hexagonal YCu$_5$(10$\bar{1}$0) deposited on cubic BaZrO$_3$(100) by r²SCAN+rVV10 with HSE06 band edges (remark: this method failed a lab check: a barrier's change between two metals on one substrate) → electron Schottky barrier 0.34 eV, hole Schottky barrier 4.34 eV
Zr$_2$VN$_3$ (Immm, orthorhombic), (010)-oriented surface, 6.7 Å film by PBEsol → surface energy γ 1.42 J/m²
Hg2CdZnS4 (I-42m), Li on Hg's site, in the growth that favours it most by r²SCAN with HSE06 band edges → defect formation enthalpy with the Fermi energy at midgap 0.29 eV
Ti$_2$RuZn (P4/mmm, tetragonal) by r²SCAN → position of the reflectivity dip 410 nm, reflectance R(λ$_{dip}$) 50 %
LiBiB2O5 (C2/c) by r²SCAN → energy above hull (E$_{hull}$) 53 meV atom⁻¹, cohesive energy E$_c$ 5.57 eV atom⁻¹, density ρ 4.91 g/cc, formation energy per atom including spin-orbit coupling -2.135 eV atom⁻¹
Cu$_4$CdZnSn$_2$S$_8$ (P$\bar{4}$2m, tetragonal), zinc-on-copper antisite defect by r²SCAN with HSE06 band edges → transition level ε(0/+) measured from the VBM 1.12 eV, transition level ε(0/+) measured down from the CBM 0.01 eV
CaAuScTe$_3$ (P2$_1$/m, monoclinic) by r²SCAN+rVV10 → pressure derivative of the band gap -49.4 meV/GPa, computed ∂E$_g$/∂(ln V) 2.23 eV, computed direct-gap volume deformation potential a$_V$ 2.77 eV, hydrostatic bulk modulus 45.2 GPa
Ba$_2$NiAu$_6$Ge (R$\bar{3}$m, rhombohedral) by r²SCAN → occupation n_4s per Ge atom 1.6, mean energy of the filled germanium 4s states measured from the Fermi level -9.53 eV, occupation n_4p per Ge atom 3.4, mean energy of the filled germanium 4p states measured from the Fermi level -3.98 eV
SnMoO$_4$ (Cmmm, orthorhombic) by HSE06 → computed E$_g$ (direct) 1.38 eV
BaAg2In6 (P4/mmm) by r²SCAN → resistivity–mean free path product along the worst axis 33.1 ×10⁻¹⁶ Ω m²
SrWN3 (C2/m) by r²SCAN → magnetization M 0.00 μ_B/atom
TaNbVC$_2$ (R3m, rhombohedral), phosphorus incorporated on the carbon sublattice (next to 3 Ta and 3 V), 1 in 14 by r²SCAN → substitutional energy 1.76 eV
In3GaN4 (R-3m), at 5 GPa by SCAN0 → computed band gap 2.58 eV
B5Al2Sb7 (I-4m2) by PET-OMat-S (machine-learned potential) → V/N 21.4 A^3/atom
Y$_2$AgZn$_7$ (P$\bar{4}$m2, tetragonal) by r²SCAN → zz component of the Y electric-field-gradient tensor in its principal axis system 3.52 ×10²¹ V/m², EFG asymmetry parameter η at the Y site 0.10, zz component of the Ag electric-field-gradient tensor in its principal axis system -5.25 ×10²¹ V/m², EFG asymmetry parameter η at the Ag site 0.00
Ba$_2$GeTe$_4$ (Ama2, orthorhombic) by r²SCAN+rVV10 → electron effective mass along the c axis 0.29 m_e, conduction-band effective mass along a 0.34 m_e, electron effective mass m$_e$* along the b direction 0.44 m_e
holmium manganite (P6$_3$cm, hexagonal) by BEEF-vdW → polycrystalline shear modulus G 70.5 GPa, aggregate Young's modulus 182 GPa, Poisson's ratio (polycrystalline average) 0.294, C$_{11}$ 205 GPa, C$_{12}$ 96.0 GPa, C$_{13}$ 115 GPa
CoNi$_3$Si$_8$ (Pm$\bar{3}$m, cubic), at 600 K by r²SCAN → 50% quantile of the κ$_L$-weighted phonon frequency distribution 143 cm^-1, 90% quantile of the κ$_L$-weighted phonon frequency distribution 310 cm^-1
BaMg$_5$Si$_3$ (Cmcm, orthorhombic) by r²SCAN → ε$_2$ at 0.5 eV excluding the intraband (Drude) term 0.95, ε$_2$ at 0.75 eV excluding the intraband (Drude) term 1.9, ε$_2$ at 1 eV excluding the intraband (Drude) term 2.8, ε$_2$ at 1.25 eV excluding the intraband (Drude) term 11, ε$_2$ at 1.5 eV excluding the intraband (Drude) term 19, ε$_2$ at 2 eV excluding the intraband (Drude) term 24
Rb$_4$CaCd$_3$Cl$_{12}$ (Im$\bar{3}$m, cubic) by r²SCAN+rVV10 → electron density-of-states effective mass 0.37 m_e, 300 K effective density of conduction-band states N$_C$ 5.7e+18 cm⁻³, energy separation to the next conduction band 2.16 eV, hole mass 0.91 m_e, hole DOS effective mass 0.85 m_e, effective density of states in the valence band at 300 K 2e+19 cm⁻³
titanium(IV) oxide-II by Buckingham (force field) → V/N 10.0 A^3/atom; vs measured: TiO2 (P42/mnm): volume 10.38 Å³/atom (diffraction)
Ag4BrCl2F (Pmn21) by r²SCAN+rVV10 → energy above hull (E$_{hull}$) 55 meV atom⁻¹, cohesive energy E$_c$ 2.89 eV atom⁻¹, density ρ 5.94 g/cc
CdI2-type stannic selenide by TASK → computed E$_g$,dir^TASK − E$_g$,fund^TASK 0.55 eV
MnFe$_2$NiN (P4/mmm, tetragonal) by r²SCAN → plasma frequency ω$_p$ 3.26 eV, square root of the mean-square Fermi velocity 2.81 ×10⁵ m/s, ρ·λ 15.6 ×10⁻¹⁶ Ω m², min. plasma freq. 3.08 eV, highest plasma frequency ω$_p$ in any direction 3.60 eV, figure of merit ρλ along the optimal transport axis 13.9 ×10⁻¹⁶ Ω m²
Cr4GeS8 (F-43m), (111) surface, ending in Ge over 4 S, from the bulk band edges by HSE06 → surface IP 7.00 eV
4H-carborundum, molybdenum incorporated on the carbon sublattice, site 2b at 1/3 2/3 0.44, in the growth that favours it most by r²SCAN with HSE06 band edges (remark: further charges may be stable) → defect formation enthalpy with the Fermi energy at midgap 8.44 eV
CuPt-ordered In$_2$AsP, vacant arsenic site by DD-RSH-CAM (remark: further charges may be stable) → transition level ε(+/3+) measured from the VBM 0.02 eV, transition level ε(+/3+) measured down from the CBM 0.85 eV, transition level ε(-/+) measured from the VBM 0.75 eV, transition level ε(-/+) measured down from the CBM 0.12 eV
V14Al (P42/mnm) by r²SCAN → nearest-neighbour spacing d(V–V) 2.33 Å, NN V–Al separation 2.55 Å
C$_{22}$H$_{22}$N$_4$ (P$\bar{1}$, triclinic) by HSE06 → computed band gap 4.27 eV
MgCdZn$_2$Se$_4$ (I$\bar{4}$2m, tetragonal), chromium incorporated on the magnesium sublattice by r²SCAN+rVV10 with HSE06 band edges → luminescence band width at 300 K for capture of an electron by the defect with charge +1 0.30 eV
Zr$_5$Sb$_3$O (P6$_3$/mcm, hexagonal) by r²SCAN → avg. Bader charge (Zr) 1.26 e, avg. Bader charge (Sb) -1.61 e, avg. Bader charge (O) -1.46 e
Ti4O7 (P-1) by PBEsol → μ$_{spin}$(Ti) 0.21 Bohr magnetons